Q: What does PBEsol, quasi-harmonic to first order, at constant pressure give for Pd2NaSi2 [I4/mmm, no. 139]?
A: The PBEsol specific heat at constant pressure at 300 K is 118.5 J/(mol K).

Q: What does DFT (LDA) give for AlAg2Li [Fm-3m, no. 225]?
A: The lowest zone-center optical phonon frequency (negative if imaginary) is 109.3 cm-1, the isotropically averaged linear thermal expansion coefficient (TEC) at 300 K is 17.90 ×10⁻⁶ K⁻¹, the Grüneisen γ(300 K) is 2.006, the constant-pressure heat capacity (Cp) at 300 K is 94.04 J/(mol K) and the standard entropy at 298.15 K is 129.96 J/(mol K).

Task: estimate the DFT (PBEsol) result for body-centered cubic Rb (remark: doubtful).
Answer: isotropically averaged linear thermal expansion coefficient (TEC) at 300 K 68.09 ×10⁻⁶ K⁻¹, Grüneisen γ(300 K) 1.229, constant-pressure heat capacity (Cp) at 300 K 27.45 J/(mol K) and standard entropy at 298.15 K 74.38 J/(mol K)
When it is measured, the linear thermal expansion coefficient is 90 10⁻⁶/K (body-centered cubic), the Grüneisen parameter is 1.48 (bcc), the heat capacity is 7.3 cal/(mol K) (bcc, 293 K) and the standard entropy is 76.8 J/(mol K) (298.15 K, evaluated compilation).

Q: What does PET-OMAD-S (machine-learned potential) give for wurtzite InN (3 GPa)?
A: The lowest zone-center optical phonon frequency (negative if imaginary) is 77.57 cm-1, the isotropically averaged linear thermal expansion coefficient (TEC) at 300 K is 4.020 ×10⁻⁶ K⁻¹, the CTE perpendicular to c at 300 K is 3.449 ×10⁻⁶ K⁻¹, the linear expansion coefficient α∥c at 300 K is 5.164 ×10⁻⁶ K⁻¹, the Grüneisen γ(300 K) is 0.834 and the constant-pressure heat capacity (Cp) at 300 K is 38.98 J/(mol K).
When InN (P63mc) at ambient pressure is measured, the linear thermal expansion coefficient is 2.751 10⁻⁶/K (along c, 300 K, handbook value). When InN (wurtzite, P63mc) at ambient pressure is measured, the linear thermal expansion coefficient is 3.8 10⁻⁶/K (298 K), the linear thermal expansion coefficient is 3.75 10⁻⁶/K (in the basal plane, 260 K) and the heat capacity is 41.2 J/(mol K) (300 K).

Q: What does r2SCAN, harmonic give for B2 PtSc?
A: The upper edge divided by lower edge of the lowest-frequency gap in the r2SCAN phonon spectrum (set to 1 without a gap) is 1.57, the ZPVE (r²SCAN) is 23.9 meV/atom and the vibrational contribution to the entropy at 298 K using the r²SCAN functional is 88.6 J/(mol K).

Task: estimate the r2SCAN, quasi-harmonic to first order, at constant pressure, with the electrons' part, if any result for calcite-type AlBO3 [R-3c, no. 167].
Answer: heat capacity at constant pressure at 300 K (r2SCAN) 70.0 J/(mol K)

Q: What does PBEsol, harmonic, at constant volume give for TiZrHf2H4 [Cmmm, no. 65] (element: H)?
A: The isochoric heat capacity at T = 298 K from harmonic lattice dynamics (DFT-PBEsol) is 103.2 J/(mol K).

Q: What does PBEsol, quasi-harmonic to first order, at constant pressure, with the electrons' part, if any give for La4As3 [I-43d, no. 220]?
A: The PBEsol specific heat at constant pressure at 300 K is 177.1 J/(mol K).

Q: What does DFT (PBEsol) give for antiperovskite InSc3C?
A: The lowest zone-center optical phonon frequency (negative if imaginary) is 140.6 cm-1, the isotropically averaged linear thermal expansion coefficient (TEC) at 300 K is 7.959 ×10⁻⁶ K⁻¹, the Grüneisen γ(300 K) is 1.271, the constant-pressure heat capacity (Cp) at 300 K is 110.25 J/(mol K) and the standard entropy at 298.15 K is 131.00 J/(mol K).

Q: What does PBEsol, quasi-harmonic to first order, at constant pressure, with the electrons' part, if any give for BaAu4Sn12 [Im-3]?
A: The PBEsol specific heat at constant pressure at 300 K is 427 J/(mol K).

Task: estimate the DFT (PBEsol) result for NbNaO2 [P63/mmc, no. 194].
Answer: lowest zone-center optical phonon frequency (negative if imaginary) 76.72 cm-1, isotropically averaged linear thermal expansion coefficient (TEC) at 300 K 9.384 ×10⁻⁶ K⁻¹, CTE perpendicular to c at 300 K 6.555 ×10⁻⁶ K⁻¹, linear expansion coefficient α∥c at 300 K 15.04 ×10⁻⁶ K⁻¹, Grüneisen γ(300 K) 1.475 and constant-pressure heat capacity (Cp) at 300 K 77.80 J/(mol K)

Task: estimate the DFT (PBE) result for antifluorite Na2O.
Answer: isotropically averaged linear thermal expansion coefficient (TEC) at 300 K 27.72 ×10⁻⁶ K⁻¹, Grüneisen γ(300 K) 1.494, constant-pressure heat capacity (Cp) at 300 K 69.75 J/(mol K) and standard entropy at 298.15 K 76.89 J/(mol K)
Experiment gives it a heat capacity of 69.1 J/(mol K) (298 K) and a standard entropy of 75.1 J/(mol K) (298 K).

Task: estimate the DFT (PBEsol) result for Ru2LuSi2 [I4/mmm, no. 139].
Answer: lowest zone-center optical phonon frequency (negative if imaginary) 107.4 cm-1, isotropically averaged linear thermal expansion coefficient (TEC) at 300 K 6.635 ×10⁻⁶ K⁻¹, Grüneisen γ(300 K) 1.478, constant-pressure heat capacity (Cp) at 300 K 112.20 J/(mol K) and standard entropy at 298.15 K 141.55 J/(mol K)

Task: estimate the r2SCAN, quasi-harmonic to first order, at constant pressure, with the electrons' part, if any result for AlWB MAB phase.
Answer: heat capacity at constant pressure at 300 K (r2SCAN) 58.8 J/(mol K)

Task: estimate the PET-OMAD-S (machine-learned potential) result for CdPb2S3 [P-3m1, no. 164].
Answer: lowest zone-center optical phonon frequency (negative if imaginary) 47.14 cm-1, isotropically averaged linear thermal expansion coefficient (TEC) at 300 K 19.71 ×10⁻⁶ K⁻¹, CTE perpendicular to c at 300 K -1.542 ×10⁻⁶ K⁻¹, linear expansion coefficient α∥c at 300 K 62.22 ×10⁻⁶ K⁻¹, Grüneisen γ(300 K) 2.158 and constant-pressure heat capacity (Cp) at 300 K 150.12 J/(mol K)

Q: What does DFT (PBEsol) give for NbTiH4 [P4/mmm, no. 123]?
A: The isotropically averaged linear thermal expansion coefficient (TEC) at 300 K is 4.529 ×10⁻⁶ K⁻¹, the Grüneisen γ(300 K) is 1.088, the constant-pressure heat capacity (Cp) at 300 K is 56.574 J/(mol K) and the standard entropy at 298.15 K is 61.14 J/(mol K).

Q: What does PET-OMAD-S (machine-learned potential) give for BN [F-43m, no. 216]?
A: The isotropically averaged linear thermal expansion coefficient (TEC) at 300 K is 1.795 ×10⁻⁶ K⁻¹, the Grüneisen γ(300 K) is 0.812, the constant-pressure heat capacity (Cp) at 300 K is 17.058 J/(mol K) and the standard entropy at 298.15 K is 7.294 J/(mol K).
In the lab, BN (F-43m) shows a linear thermal expansion coefficient of 3.5 10⁻⁶/K (cubic) and a heat capacity of 16.03 J/(mol K) (c-BN (zincblende), 300 K). In the lab, BN (P63/mmc) shows a standard entropy of 15 J/(mol K) (298.15 K, evaluated compilation).

Q: What does a learned potential, harmonic, at constant volume, on a structure that the potential relaxed and DFT didn't give for Sc2WO6 [P212121]?
A: The harmonic phonon heat capacity at 298 K calculated with a machine-learned potential is 164.7 J/(mol K).

Task: estimate the PET-OMAD-S (machine-learned potential) result for Zn2HgSSe2 [I-4m2, no. 119].
Answer: lowest zone-center optical phonon frequency (negative if imaginary) 29.21 cm-1, isotropically averaged linear thermal expansion coefficient (TEC) at 300 K 5.474 ×10⁻⁶ K⁻¹, Grüneisen γ(300 K) 0.605, constant-pressure heat capacity (Cp) at 300 K 141.90 J/(mol K) and standard entropy at 298.15 K 232.98 J/(mol K)

Task: estimate the DFT (PBEsol) result for CuBa2O2Br [R-3m, no. 166].
Answer: lowest zone-center optical phonon frequency (negative if imaginary) 43.61 cm-1, isotropically averaged linear thermal expansion coefficient (TEC) at 300 K 11.55 ×10⁻⁶ K⁻¹, Grüneisen γ(300 K) 1.087, constant-pressure heat capacity (Cp) at 300 K 136.14 J/(mol K) and standard entropy at 298.15 K 216.48 J/(mol K)

Task: estimate the PET-OMAD-S (machine-learned potential) result for CsCl-type IrSc.
Answer: isotropically averaged linear thermal expansion coefficient (TEC) at 300 K 8.538 ×10⁻⁶ K⁻¹, Grüneisen γ(300 K) 1.770, constant-pressure heat capacity (Cp) at 300 K 47.10 J/(mol K) and standard entropy at 298.15 K 63.68 J/(mol K)

Q: What does DFT (PBEsol) give for BaFe2P2 [I4/mmm]?
A: The lowest zone-center optical phonon frequency (negative if imaginary) is 105.3 cm-1, the isotropically averaged linear thermal expansion coefficient (TEC) at 300 K is 8.774 ×10⁻⁶ K⁻¹, the Grüneisen γ(300 K) is 1.194, the constant-pressure heat capacity (Cp) at 300 K is 110.45 J/(mol K) and the standard entropy at 298.15 K is 129.60 J/(mol K).

Task: estimate the DFT (PBEsol) result for TaLiO3 [P6322, no. 182].
Answer: standard entropy at 298.15 K 84.70 J/(mol K)
Experiment gives TaLiO3 (hexagonal, R3c) a standard entropy of 90 J/(mol K) (298 K).

Task: estimate the PBEsol, harmonic result for TiCaLi2O4 [Pmn21, no. 31] (element: Ti).
Answer: ω_upper/ω_lower for the first phonon band gap (PBEsol, 1 if none) 1.17, harmonic ZPVE at the GGA-PBEsol level 70.3 meV/atom, vibrational entropy at 298 K (PBEsol) 141.6 J/(mol K), isochoric heat capacity at T = 298 K from harmonic lattice dynamics (DFT-PBEsol) 149.6 J/(mol K) and phonon band centre of the Ti sublattice (DFT-PBEsol) 370 cm-1